## NaCl-type CsH
r²SCAN+rVV10 results
volume: 31.1 Å³/atom
measured: volume 32.40 Å³/atom (diffraction)

## SrTaO2N in Pmc21
r²SCANh results
volume: 13.1 Å³/atom

## Li3Ir in P6/mmm
r2SCAN meta-GGA results
volume: 13.5 Å³/atom

## SrAl2O(BO3)2 in R-3c
r2SCAN meta-GGA results
volume: 13.9 Å³/atom
measured: volume 13.76 Å³/atom (diffraction)

## ZrNb2C3 in P-3m1
r2SCAN meta-GGA results
volume: 11.8 Å³/atom

## Ta5NiH4 in P-4m2
r2SCAN meta-GGA results
volume: 11.1 Å³/atom

## ScHS in P-6m2
r²SCAN+D4 results
volume: 12.3 Å³/atom

## Cs4HgTe2I2 in I4/mmm
r²SCAN+rVV10 results
volume: 47.2 Å³/atom

## ordered Mg1.5Zn1.5N2 in R32
HSE06 hybrid DFT results
volume: 11.5 Å³/atom

## D022 TiAl3 in I4/mmm, -1% uniaxial strain along [110]
EAM (force field) results
remark: doubtful: it relaxed to a cell whose proportions differ from the given one's by over 8%
volume: 16.6 Å³/atom

## KYPd2As2 in P63/mmc
r2SCAN meta-GGA results
volume: 23.2 Å³/atom

## Lu2TcAl in Fm-3m
r²SCAN+rVV10 results
volume: 19.8 Å³/atom

## CsLiSnSe2 in Pnma
r²SCAN+rVV10 results
volume: 31.3 Å³/atom

## K2MgF4 in I4/mmm
r2SCAN meta-GGA results
volume: 14.8 Å³/atom

## BaSe3 in P-421m
SCAN results
volume: 29.0 Å³/atom
measured: volume 28.15 Å³/atom (diffraction)

## Tl2BaTa2O7 in I4/mmm
r²SCAN+rVV10 results
volume: 15.2 Å³/atom